DFT results

Task: estimate the HSEsol result for rhombohedral Ba2AuCu (R3m) (uniaxial strain ∥ [1-100]: -1.2%).
Answer: near-Fermi-level density of states (DOS, window half-width ≈ 0.2 eV) 0.513 states/eV per atom, mean magnitude of the group velocity on the Fermi surface 3.698 10⁵ m/s, ΔE vs. the undeformed cell 0.680 meV per atom and σ (uniaxial, tension positive) -0.445 GPa

Task: estimate the rVV10+SOC result for fluorite-type PtAl2 (Fm-3m).
Answer: near-Fermi-level density of states (DOS, window half-width ≈ 0.2 eV) 0.410 states/eV per atom and mean magnitude of the group velocity on the Fermi surface 9.206 10⁵ m/s

Task: estimate the HSE12s result for tetragonal WCo2Cu (I4/mmm).
Answer: near-Fermi-level density of states (DOS, window half-width ≈ 0.2 eV) 0.401 states/eV per atom and mean magnitude of the group velocity on the Fermi surface 5.425 10⁵ m/s

Q: What does vdW-DF3-opt1 give for monoclinic Pt2Cu2AsPS4 (Cm)?
A: The near-Fermi-level density of states (DOS, window half-width ≈ 0.2 eV) is 0.091 states/eV per atom.

Q: What does OFR2 give for tetragonal AgMnSi (P4/nmm)?
A: The near-Fermi-level density of states (DOS, window half-width ≈ 0.2 eV) is 0.338 states/eV per atom, the degree of spin polarisation around EF is -49.61 % and the maximum atom-resolved spin moment is 2.337 μ_B.

Q: What does r2SCAN give for tetragonal Ti2ZnRh5 (I4/mmm)?
A: The near-Fermi-level density of states (DOS, window half-width ≈ 0.2 eV) is 0.618 states/eV per atom.

Experimentally, Mn2PtPd (L1_0 (CuAu-I type), Pt/Pd disordered, P4/mmm) has an ordered moment of 4.093 μB (for Mn, 296 K, neutron powder diffraction).
Q: What does PBEsol give for orthorhombic Mn2PtPd (Pmmm) (remark: not the ground state)?
A: The near-Fermi-level density of states (DOS, window half-width ≈ 0.2 eV) is 0.452 states/eV per atom, the mean magnitude of the group velocity on the Fermi surface is 5.559 10⁵ m/s, the degree of spin polarisation around EF is -31.36 % and the maximum atom-resolved spin moment is 3.829 μ_B.

Q: What does MS0 give for trigonal NbPt2SSe5 (P3m1)?
A: The near-Fermi-level density of states (DOS, window half-width ≈ 0.2 eV) is 0.261 states/eV per atom.

Q: What does vdW-DF3-opt1 give for AgCuCdPbSe4 (I-4)?
A: The near-Fermi-level density of states (DOS, window half-width ≈ 0.2 eV) is 0.259 states/eV per atom.

Task: estimate the r2SCAN result for tetragonal HfTi4N4 (I4/m).
Answer: near-Fermi-level density of states (DOS, window half-width ≈ 0.2 eV) 0.479 states/eV per atom

Q: What does MS0 give for hexagonal SrPdGa (P-62m)?
A: The near-Fermi-level density of states (DOS, window half-width ≈ 0.2 eV) is 0.517 states/eV per atom.

Q: What does r2SCAN give for monoclinic Ta5Au (C2/m)?
A: The near-Fermi-level density of states (DOS, window half-width ≈ 0.2 eV) is 0.758 states/eV per atom.

Task: estimate the PBEsol+SOC result for trigonal HfTiVTe6 (P3m1) ((0001) plane strained biaxially by +1.6%).
Answer: near-Fermi-level density of states (DOS, window half-width ≈ 0.2 eV) 0.611 states/eV per atom, maximum atom-resolved spin moment 1.505 μ_B and largest single-atom μ_orb (magnitude) 0.038 μ_B

Q: What does r2SCAN give for tetragonal CoPt2Fe2 (I4mm)?
A: The near-Fermi-level density of states (DOS, window half-width ≈ 0.2 eV) is 0.496 states/eV per atom, the degree of spin polarisation around EF is -53.87 % and the maximum atom-resolved spin moment is 3.341 μ_B.

Q: What does PBEsol give for trigonal Ta2NbWC2(11-20) surface (P3m1) (thickness t = 6.2 Å)?
A: The near-Fermi-level density of states (DOS, window half-width ≈ 0.2 eV) is 0.805 states/eV per atom.

Task: estimate the GW (G₀W₀@PBEsol) result for B2 PtAl (Pm-3m).
Answer: near-Fermi-level density of states (DOS, window half-width ≈ 0.2 eV) 0.337 states/eV per atom and mean magnitude of the group velocity on the Fermi surface 10.04 10⁵ m/s